Computed values

formula & symmetry & case & theory & remark & result & observed \\
\hline
niobium monoselenide & #194 & constrained to the NbS lattice & r2SCAN meta-GGA & - & average DOS within approximately ±0.2 eV of the Fermi level 0.587 states/eV per atom; Fermi-surface average of v_F 5.688 10⁵ m/s & - \\
Ca5La & Amm2 & - & r2SCAN meta-GGA & - & electronic density of states at the Fermi level N(E_F) 0.77 per eV per atom & - \\
MnRb₂I₅Br & #107 & - & SevenNet-l3i5 (machine-learned potential) & without LO-TO splitting & highest-frequency Γ mode without LO–TO splitting 223 cm-1 & - \\
Ba₃IrC₃N₃ & #176 & - & r2SCAN meta-GGA & - & mean energy of the longitudinal polar phonons 30 meV & - \\
MoCrS₄ & #187 & - & r2SCAN+rVV10 & - & B_0 49 GPa & - \\
Nb11Fe & Immm & - & r2SCAN+rVV10 & - & average DOS within approximately ±0.4 eV of the Fermi level 1.089 states/eV per atom & - \\
LaₓSc₁₋ₓVO₄ (x = 0.5) & #141 & random alloy & HSE06 hybrid DFT & - & calculated energy band gap 4.25 eV & - \\
C6H6CdN8O4 & C2/c & - & r2SCAN+rVV10 & - & B/G ratio 2.54; longitudinal elastic wave velocity (v_l) 3.97 km/s; transverse wave speed c_T 2.02 km/s; average elastic wave velocity v_m 2.26 km/s; Debye temperature 307 K; minimum lattice thermal conductivity κ_min 0.93 W m⁻¹ K⁻¹ & - \\
IrO2 & Pa-3 & - & r2SCAN meta-GGA & - & magnetic moment per atom 0.21 Bohr magnetons per atom & - \\
AlTi₅Sb₃ & #193 & - & r2SCAN meta-GGA & - & ω_p 2.01 eV; RMS Fermi velocity 2.12 ×10⁵ m/s; ρλ 28.6 ×10⁻¹⁶ Ω m²; smallest principal plasma frequency 1.95 eV; largest principal plasma frequency 2.12 eV; ρ_0λ along the best axis 28.5 ×10⁻¹⁶ Ω m² & - \\
BaMnS2 & P4/nmm & - & r2SCAN+rVV10 & - & m_n* parallel to the (001) plane 0.95 m_e; electron effective mass along c 2.8 m_e & - \\
ZnNbTi₂ & #139 & - & r2SCAN meta-GGA & - & shear elastic modulus 52 GPa; Young modulus 136 GPa & - \\
CsGeTaS₅ & #2 & - & HSE06 with spin–orbit coupling & - & thermopower S (undoped, best-conducting direction, 900 K) -919 uV/K; undoped Seebeck coefficient along the second-best conducting direction at 900 K 287 uV/K; intrinsic S at T = 900 K along the principal axis with the smallest σ 445 uV/K & - \\
VMgF₄ & #65 & 600 K & r2SCAN+U & - & lattice thermal conductivity (κ_l) along [100] 6.4 W m⁻¹ K⁻¹; κ_L along b 6.1 W m⁻¹ K⁻¹; κ_ph ∥ c 9.7 W m⁻¹ K⁻¹ & - \\
OsLi₂CsBr₈ & #2 & 189Os Mössbauer spectrum & r2SCAN+rVV10 & - & osmium isomer shift δ_IS (rel. to Ir-189 source) 0.42 mm/s & - \\
ordered In₀.₅Ga₀.₅P & #65 & under 1.5 GPa & N12 & - & min. optical phonon freq. at Γ (imag. as negative) 55.20 cm-1; average electronic part of the relative permittivity 9.088; polarization-averaged long-wavelength refractive index 3.015 & - \\
(110) GaCo₄Mn₃ surface & #139 & - & r2SCAN meta-GGA & - & specific surface energy 2.08 J/m² & - \\
Sr₄GaCN₅ & #14 & - & r2SCAN meta-GGA & - & Bader partial charge averaged over Sr sites 1.49 e; Bader partial charge averaged over Ga sites 1.20 e; Bader partial charge averaged over C sites 1.62 e; Bader partial charge averaged over N sites -1.75 e & - \\
(101) Al₂Mg₉Sr surface & #141 & terminated by 2 Mg, with Al beneath and, on the other side, Sr-terminated, with 2 Mg beneath & r2SCAN meta-GGA & - & γ_avg 0.72 J/m²; tensile surface stress averaged over both faces and all in-plane directions 1.1 N/m & - \\
Zr₂Sc₃ & #12 & - & r2SCAN meta-GGA & - & elastic stiffness constant C46 -0.7 GPa & - \\
rock-salt ZrN & Fm-3m & - & BEEF-vdW & - & C33 520 GPa; C44 114 GPa; C66 114 GPa & C44 138 GPa (295 K, neutron scattering) \\
NpCoRb₂O₆ & #139 & - & HSE06 hybrid DFT & - & maximum magnitude of the atomic-sphere moment μ(Co) 1.72 Bohr magnetons & - \\
Cd₂BiAg₃O₆ & #12 & silver-on-cadmium antisite defect & HSE06 hybrid DFT & - & (+/0) thermodynamic transition level above the valence band edge 0.17 eV; (+/0) thermodynamic transition level below the conduction band edge 0.59 eV & - \\
MoTi₃C₄ & #166 & - & r2SCAN meta-GGA & - & absorption cross section per unit volume of a small sphere in water from 400 to 700 nm 9.9 μm²/μm³; absorption cross section per unit volume of a small sphere in water from 700 to 1350 nm 6.7 μm²/μm³ & - \\